* HfTe₂I₂ in P1̄, No. 2: rev-vdW-DF2 formation enthalpy -0.83 eV/atom
* CaPtSiGe2 in I4mm: MS0 (remark: doubtful: it includes the strain energy of another functional's geometry) formation enthalpy -0.59 eV/atom
* CsY5Te8 in C2/m: r2SCAN+rVV10 formation enthalpy -1.68 eV/atom
* ZrAuCuSn in Pmmm, No. 47: PBEsol formation enthalpy -0.36 eV/atom
* TlGdSiS₄ in P2₁, No. 4: r2SCAN+rVV10 formation enthalpy -1.36 eV/atom
* Cs2HgS2 in I4/mmm: PET-OMat-S (machine-learned potential) formation enthalpy -0.90 eV/atom
* ZnZr₃ in Cmcm, No. 63: optB88-vdW formation enthalpy -0.08 eV/atom
* Na₄CaCd₃Zr₂O₁₀ in P1, No. 1: HSE06 formation enthalpy -2.19 eV/atom
* Ga₃Pt₂ in P3̄m1, No. 164: PET-MAD-S 1.6 (machine-learned potential) formation enthalpy -0.65 eV/atom
* NbWSe₅ in P2₁/m, No. 11: LDA (remark: doubtful: it includes the strain energy of another functional's geometry) formation enthalpy -0.58 eV/atom
* SrPbCl4 in P4/mmm: r2SCAN+rVV10 formation enthalpy -2.18 eV/atom
* 2H-MoSe₂ in P6₃/mmc, No. 194: vdW-DF2 formation enthalpy -0.56 eV/atom; vs measured: formation enthalpy = -234.2 kJ/mol, or -0.8091 eV/atom (powder, 298.15 K, fluorine-combustion calorimetry)
* MgZr₃N₂Cl₆ in P3m1, No. 156: vdW-DF-cx formation enthalpy -1.98 eV/atom
* In₂S₃ in R3̄, No. 148: r2SCAN formation enthalpy -0.72 eV/atom; vs measured: In2S3 (I41/amd): formation enthalpy = -85 kcal/mol (298 K)
* TiMo(PO₄)₃ in R3c, No. 161: r2SCAN formation enthalpy -2.48 eV/atom
* NbV3Mo4 in P4/mmm: r2SCAN formation enthalpy -0.10 eV/atom
* RuPd₂Al₃ in P4/mmm, No. 123: r2SCAN formation enthalpy -0.88 eV/atom
* Na3Tl2AcO6 in C2/m: r2SCAN formation enthalpy -1.67 eV/atom
* MgSn₂Sb₂ in R3̄m, No. 166: PET-MAD-S 1.6 (machine-learned potential) formation enthalpy -0.12 eV/atom
* ordered BiAl₀.₇₅Ga₀.₂₅O₃ in P2, No. 3: mBEEF (remark: doubtful: it includes the strain energy of another functional's geometry) formation enthalpy -2.14 eV/atom
* Pd₄Ag₃Ga in I4/mmm, No. 139: PBEsol formation enthalpy -0.25 eV/atom
* SrAl₂O₄ in P2₁/m, No. 11: AM05 (remark: doubtful: it includes the strain energy of another functional's geometry) formation enthalpy -3.04 eV/atom; vs measured: SrAl2O4 (P21): formation enthalpy = -554.98 kcal/mol (298 K)
* NaSrSb in P6₃/mmc, No. 194: PET-MAD-S 1.6 (machine-learned potential) formation enthalpy -0.96 eV/atom
* In₂Au₂Al₃Sb₇ in R3m, No. 160: PET-OMat-S (machine-learned potential) formation enthalpy -0.05 eV/atom